First-principles data

crystal & symmetry & case & experiment & functional & remark & total magnetic moment per atom [Bohr magnetons per atom] \\
\hline
Na$_{2}$WS$_{4}$ & I-42m, No. 121 & - & - & r2SCAN meta-GGA & - & 0.0 \\
LuCuSi & P6$_{3}$mc, No. 186 & - & - & GGA-PBEsol & - & 0.0 \\
KTh$_{2}$Te$_{6}$ & Amm2, No. 38 & - & - & r2SCAN+rVV10 & - & 0.0 \\
ScH$_{2}$(BH$_{4}$) & Pban, No. 50 & - & - & r2SCAN+D4 & - & 0.0 \\
NaAuSe2 & C2/m & - & - & HSE06 hybrid DFT & - & 0.0 \\
NiAsP & P2$_{1}$, No. 4 & - & - & r2SCAN meta-GGA & - & 0.0 \\
Tm$_{6}$UO$_{12}$ & R-3, No. 148 & - & - & r2SCAN meta-GGA & 4f moments left out & 0.0 \\
AgAlP$_{2}$Se$_{6}$ & P2/c, No. 13 & - & - & r2SCAN+rVV10 & - & 0.0 \\
Li3AuTe2 & R-3c & - & - & r2SCAN+rVV10 & - & 0.0 \\
TlCoO2 & P21/m & - & - & r2SCAN+U & - & 0.0 \\
TaPb4Se2 & P-3m1 & - & - & r2SCAN+rVV10 & - & 0.0 \\
Li2FeO3 & Fddd & - & - & HSE06 hybrid DFT & - & 0.0 \\
Ce$_{2}$OsIr$_{3}$ & P6$_{3}$/mmc, No. 194 & - & - & GGA-PBE & - & 0.0 \\
RbCaTaO$_{4}$ & R-3, No. 148 & - & - & r2SCAN meta-GGA & - & 0.0 \\
LaZn$_{2}$Al$_{2}$ & I4/mmm, No. 139 & - & - & GGA-PBE & - & 0.0 \\
Cs$_{13}$Fe$_{2}$O$_{5}$ & P321, No. 150 & - & - & r2SCAN meta-GGA & - & 0.0 \\
double perovskite Y$_{2}$NiMnO$_{6}$ & - & - & saturation moment per atom 0.497 μB (polycrystal, 5 K, magnetization up to 5 T) & GGA-PBE & - & 0.0 \\
CdGa2Ge2Te2Cl2 & P-3m1 & - & - & r2SCAN+D4 & - & 0.0 \\
CdIn$_{2}$ & I4/mmm, No. 139 & - & - & r2SCAN meta-GGA & - & 0.0 \\
Cs$_{2}$La$_{2}$CoS$_{5}$ & Cmcm, No. 63 & - & - & r2SCAN+rVV10 & - & 0.0 \\
KSbTe$_{2}$ & C2/c, No. 15 & - & - & r2SCANh & - & 0.0 \\
K$_{2}$LaNbO$_{5}$ & P4/nmm, No. 129 & - & - & r2SCAN meta-GGA & - & 0.0 \\
PbVO$_{2}$S & P4/mmm, No. 123 & 3 GPa & - & BLYP & - & 0.2 \\
Fe$_{4}$RuRh$_{3}$ & P4/mmm, No. 123 & - & - & r2SCAN meta-GGA & - & 2.3 \\